- Hf3TaSe6Te2 [P2/m]: vdW-DF-C09 density of states within about 0.4 eV of the Fermi energy 0.304 states/eV per atom
- P63/mcm Ti5Si3(10-10) on I-43m Pd16S7(110): r2SCAN+rVV10 interfacial work of separation 4.41 J/m2, smallest cross-interface atomic separation 2.30 Å, ΔΦ (Ti5Si3 relative to Pd16S7) -1.41 eV
- Dy1 O2 Rb1 [R-3m], O_i, in the growth that favours it most: r2SCAN with HSE06 band edges (remark: further charges may be stable) formation energy with the Fermi level at midgap 2.11 eV
- K1 O12 P3 Sn4 [R3c]: r2SCAN meta-GGA (remark: signs depend on the cell's orientation) ionic contribution to the Pockels coefficient r13 1.01 pm/V, ionic contribution to the Pockels coefficient r51 0.48 pm/V, ionic contribution to the Pockels coefficient r33 0.29 pm/V, ionic contribution to the Pockels coefficient r22 -0.08 pm/V
- Fe3Al (triiron aluminide) [P4/mmm]: r2SCAN meta-GGA real permittivity ε′ at 633 nm -0.44, imaginary dielectric function ε2(633 nm) 19
- ordered ZnSe0.25S0.75 [P-43m]: r2SCAN meta-GGA magnetization M 0.0 μB per atom
- C32H30O8S2 [P-1], at 0.5 GPa: PBEsol+D3(BJ) harmonic mean of the directional hole effective masses 5.203 m_0
- Cu2HfSn [P63/mmc]: r2SCAN meta-GGA number of 3d electrons per copper atom in filled states 9.7, mean energy of the filled copper 3d states measured from the Fermi level -4.29 eV, number of 5d electrons per hafnium atom in filled states 3.2, mean energy of the filled hafnium 5d states measured from the Fermi level -3.12 eV, number of 5s electrons per tin atom in filled states 1.3, mean energy of the filled tin 5s states measured from the Fermi level -8.96 eV
- Pd2 Tl3 [P-3m1]: HSE12s lowest zone-center optical phonon frequency (negative if imaginary) 60.31 cm⁻¹
- Ag1 S1 Sc1 Se1 [Cm]: r2SCAN meta-GGA average Bader charge of Ag 0.45 e, average Bader charge of Sc 1.82 e, average Bader charge of Se -1.08 e, average Bader charge of S -1.19 e
- BaPdP [P63/mmc]: DFT (PBEsol) E_form -1.0 eV per atom
- Na2LiGaAs2 [Cmce], (130) surface, ending in Na over As, Na, LiGa, As, Na and As, from the bulk band edges: HSE06 hybrid DFT surface electron affinity χ 1.9 eV
- Al4(P2S6)3 [C2], at 600 K: r2SCAN+rVV10 lattice thermal conductivity κL of an individual 100 nm crystallite along the a axis 2.9 W/m-K, lattice thermal conductivity along the b axis within a single 100 nm grain 3.0 W/m-K, intragrain lattice thermal conductivity along c for a grain size of 100 nm 0.89 W/m-K
- Be5 Hg3 S7 Se1 [P3m1]: HSE06 hybrid DFT crystallographic density Dx 5.321 g/cm³, mean nearest-neighbour distance 2.200 Å, length of lattice vector a 3.685 Å, unit-cell parameter c 25.21 Å, average distance from the Be site to its 4 nearest neighbors 2.197 Å
- N2 Pt1 S2 [C2/m], V_Pt: r2SCAN+rVV10 with HSE06 band edges (remark: further charges may be stable) E_ZPL (electron capture, initial charge +1) 1.81 eV, lattice reorganization energy λ (e⁻ capture, initial q = +1) 0.04 eV, emission peak energy for radiative electron capture in charge state +1 1.77 eV, emission FWHM at 300 K for electron capture in charge state +1 0.11 eV
- As1 Ca1 O6 Sb1 [P-31c], electrons in the conduction band: r2SCAN with spin–orbit coupling thermopower S with 1e+18 carriers/cm³ at 900 K -536 uV/K, thermopower S with 1e+19 carriers/cm³ at 900 K -339 uV/K, thermopower S with 1e+20 carriers/cm³ at 900 K -159 uV/K
- amorphous Pb43La29Te28 oxide: r2SCAN+rVV10 (remark: a learned potential made the glass) dens. 6.536 g/cm³, E 35.2 GPa, average number of nearest neighbors per cation 4.83, avg. bond length 2.317 Å, E_form -1.96 eV per atom
- Ag1 In1 Sc1 Zn1 [F-43m]: r2SCAN meta-GGA shear modulus G 32.2 GPa, E 86.2 GPa, Poisson ratio (ν) 0.34, crystallographic density Dx 7.46 g/cm³, bulk modulus under hydrostatic loading 89.6 GPa, universal anisotropy 2.8
- Be2SnGeP4 [I-4], interstitial H: r2SCAN with HSE06 band edges full width at half maximum of the emission band at 300 K for hole capture at charge -1 0.37 eV
- Cu2 Sn2 Sr1 [C2/m]: PBEsol with spin–orbit coupling electron-phonon coupling strength 0.36, share of the total EPC constant due to the three lowest-frequency phonon branches 39 %, SC transition temperature (Tc) 0.00 K, Tc (anisotropic) 0.00 K, electronic specific heat coefficient γ including electron-phonon enhancement 6.1 mJ/(K² mol of formula units), N(EF) for both spins 0.38 per eV per atom
- B3 Ni1 Ta1 [Cmcm]: r2SCAN meta-GGA stiffness matrix element C44 73.1 GPa, stiffness matrix element C55 202 GPa, stiffness matrix element C66 51.8 GPa
- Cs1 La1 S2 [R-3m]: r2SCAN+rVV10 rms displacement of Cs along c at 298 K 0.117 Å, square root of the mean-square displacement (MSD) of Cs along an axis normal to c at 298 K 0.145 Å, rms displacement of La along c at 298 K 0.104 Å, square root of the mean-square displacement (MSD) of La along an axis normal to c at 298 K 0.086 Å, rms displacement of S along c at 298 K 0.106 Å, square root of the mean-square displacement (MSD) of S along an axis normal to c at 298 K 0.103 Å
- Y-124 (Y124): PBEsol, at 300 K with vibrations, on the crystal relaxed again in that volume per atom 13 Å3/atom; vs experiment: volume 13.42 Å³/atom (11 K, diffraction)
- silicon carbide (110) (F-43m) grown on pyrochlore lanthanum zirconate (110): r2SCAN+rVV10 with HSE06 band edges valence band offset of SiC with respect to La2Zr2O7 1.34 eV, conduction band offset of SiC with respect to La2Zr2O7 -1.99 eV
- Ge1 K1 O4 Tl1 [P2_1/m]: HSE06 hybrid DFT theoretical Eg (direct) 2.65 eV, theoretical energy gap including spin-orbit interaction 2.66 eV, theoretical smallest same-k valence-to-conduction gap with SOC 2.66 eV
- marcasite-type ruthenium diphosphide [Pnnm], (010) face, P termination above Ru, from the bulk band edges: r2SCAN meta-GGA surface electron affinity χ 5.2 eV
- Nb8 O14 Sr1 [Pbam], at 600 K: r2SCAN meta-GGA frequency at 50% cumulative lattice thermal conductivity for 100 nm grains 89 cm⁻¹, frequency at 90% cumulative lattice thermal conductivity for 100 nm grains 268 cm⁻¹
- Cu [R-3m]: r2SCAN meta-GGA Cu 3d PDOS at EF (states/eV/Cu atom) 0.097
- CmH2I [R-3m]: r2SCAN+rVV10 distance to the convex hull 0.0 meV/atom, E_coh per atom 3.55 eV per atom, crystallographic density Dx 8.41 g/cm³, total moment μ_tot 0.00 μB per formula unit, E_form (SOC) -0.966 eV per atom
- C12H10Cl2N2 [P-1]: r2SCAN+rVV10 shear modulus G 4.7 GPa, E 12.7 GPa, Poisson ratio (ν) 0.34, crystallographic density Dx 1.64 g/cm³, bulk modulus under hydrostatic loading 12.4 GPa, universal anisotropy 8.3
- Ce1 O2 Pb1 Pu1 [I4mm]: r2SCAN meta-GGA volume magnetization μ0M 0.60 T, P(EF) 84 %
- SnGeTe2 [R3m], Sn migration by the interstitial mechanism, charge: 2, path: the easiest: r2SCAN+rVV10 on a learned potential's paths Em 0.24 eV